Computed values

[r2SCAN] triclinic Ba3TiS4F2 in P-1, #2: shear elastic modulus = 12 GPa, elastic modulus = 32 GPa
[r2SCAN] monoclinic LaB3O6 in P2_1/c, #14: formation energy = -2.98 eV/atom
[a calculation of effective masses (r²SCAN on HSE06's structure, without spin-orbit coupling)] trigonal In2GeSiO6 in P312, #149: minimum eigenvalue of the hole effective-mass tensor = 0.26 m₀, hole effective mass in the heaviest direction = 2.48 m₀, splitting between the top two valence bands at the VBM = 0.98 eV, minimum energy separation to the next conduction band for states near the CBM = 3.11 eV, minimum splitting between the top two valence bands near the VBM = 0.83 eV, energy separation between the CBM and the opposite-spin conduction band edge = 0.00 eV
[r2SCAN] tetragonal Mg10Pd9Au2 in I4mm, #107, (112) face: specific surface energy = 1.19 J m⁻²
[PET-OMat-S (machine-learned potential)] tetragonal TiTaRe2 in P4mm, #99: elastic constant C44 = 110.9 GPa, Poisson's ratio (Voigt–Reuss–Hill average) = 0.309, isotropic aggregate VP = 4.941 km s⁻¹, isotropic aggregate VS = 2.596 km s⁻¹, θD from the mean sound velocity = 343.5 K
[WC] Zr2N2S in P-3m1, +2% biaxial strain in the (0001) plane: reciprocal of the direction-averaged inverse hole effective mass = 0.433 m₀
[PBEsol] cubic Cs2SiF6 in Fm-3m, #225: wavenumber of the lowest-lying optical phonon at the Brillouin zone centre (negative if imaginary) = 63.09 1/cm
[PET-OMat-S (machine-learned potential)] trigonal ScGaN2 in P3m1, #156, (11-20) face, film thickness 8.5 Å: specific surface energy = 1.30 J m⁻²
[r2SCAN] K2HgSnTe4 in I-42m: high-frequency dielectric constant ε∞ (r2SCAN) = 8.24
[r²SCAN+rVV10] Tl2HgGeSe4 in I-42m: computed band gap Eg = 0.88 eV; vs experiment: band gap 1.28 eV (tetragonal I-42m, 300 K, optical absorption)
[r²SCAN+rVV10] Ti2SiGe in C2/m, neutral Ti vacancy, 28-atom cell, from the pure elements (remark: doubtful: it includes the strain energy of another functional's geometry): formation energy = 2.06 eV
[r2SCAN] orthorhombic Mg3NiPt2Sn3 in Imm2, #44: ⟨σ_abs⟩/V over the 700–1350 nm band for a small sphere in H₂O = 2.9 μm² per μm³, ⟨σ_abs⟩/V over the 400–700 nm band for a small sphere in H₂O = 35.9 μm² per μm³